First-principles data

At the r2SCAN meta-GGA level, GaTc₂Pa (space group #123) shows a n(Pa 6d) per atom summed over filled states of 3.3, a barycentre of the filled part of the Pa 6d band referenced to the Fermi energy of -3.00 eV, a n(Pa 5f) per atom summed over filled states of 1.8, a barycentre of the filled part of the Pa 5f band referenced to the Fermi energy of -1.41 eV, a n(Tc 4d) per atom summed over filled states of 6.1 and a barycentre of the filled part of the Tc 4d band referenced to the Fermi energy of -1.98 eV.
At the r²SCAN, with HSE06's ε∞ level, Gd6WO12 (space group R-3) shows a static dielectric constant of 23.7.
At the HSE06 + spin-orbit coupling level, p-type conduction in Na₂BaMgP₂O₈ (space group #147) shows an absolute Seebeck coefficient S(T = 600 K) at doping level N = 1e+18 cm⁻³ of 836 μV K⁻¹, an absolute Seebeck coefficient S(T = 600 K) at doping level N = 1e+19 cm⁻³ of 638 μV K⁻¹, an absolute Seebeck coefficient S(T = 600 K) at doping level N = 1e+20 cm⁻³ of 439 μV K⁻¹ and an absolute Seebeck coefficient S(T = 600 K) at doping level N = 1e+21 cm⁻³ of 241 μV K⁻¹.
At the r²SCAN, against HSE06's band edges level, copper in an interstitial position in X2-Sc₂SiO₅ (space group #15) shows a donor level below the CBM of 1.27 eV, an energy of the defect's acceptor level (E_VBM = 0) of 5.16 eV and a depth of the deepest CTL from the closest band edge of 1.97 eV.
At the HSE06 hybrid DFT level, ordered Mg₀.₅Hg₀.₅Se (space group #115) shows a theoretical E_g^dir of 1.51 eV and a theoretical electronic band gap E_g with SOC included of 1.39 eV.
According to r2SCAN meta-GGA, Ba₁₁C₂N₁₀ (space group #136) has a n(Ba 5p) per atom summed over filled states of 5.9, a Ba 5p-band center vs. VBM (occupied states) of -13.06 eV, a n(C 2p) per atom summed over filled states of 2.0, a C 2p-band center vs. VBM (occupied states) of -6.94 eV, a n(N 2p) per atom summed over filled states of 4.4 and a N 2p-band center vs. VBM (occupied states) of -2.12 eV.
According to r2SCAN meta-GGA, AuTeI (space group P21/c) has an average volume per atom of 35.1 Å³ per atom. As measured, AuTeI (P21/c) has a volume of 32.36 Å³/atom (diffraction).
According to r2SCAN meta-GGA, Ti2Rh9Cu (space group P4/mmm) has a N_3d(E_F) of Ti in states/(eV·Ti atom) of 0.51, a N_4d(E_F) of Rh in states/(eV·Rh atom) of 0.78 and a N_3d(E_F) of Cu in states/(eV·Cu atom) of 0.25.
According to r²SCAN shifted to the HSE06 gap, ReCsO₂Cl₄ (space group #14) has a b-axis refractive index at 589 nm of 2.02, a refractive index along the a axis at 589 nm of 2.07 and a n (E ∥ c, λ = 589 nm) of 2.11.
At the r2SCAN meta-GGA level, the (111) surface of cubic Laves phase LuAl2 (space group Fd-3m) (ending in Lu over Al) shows a work function Φ of 3.44 eV.
At the OFR2 level, PdYP (space group #194) (+2% biaxial strain in the (0001) plane) (remark: doubtful: the average over energy may be far from the value at the Fermi level itself, and can even change the other way) shows an average DOS within approximately ±0.2 eV of the Fermi level of 0.325 states/eV per atom.
According to HSE06 hybrid DFT, ordered CaSe₀.₂₅S₀.₇₅ (space group #221) has a heat of formation of -2.29 eV/atom.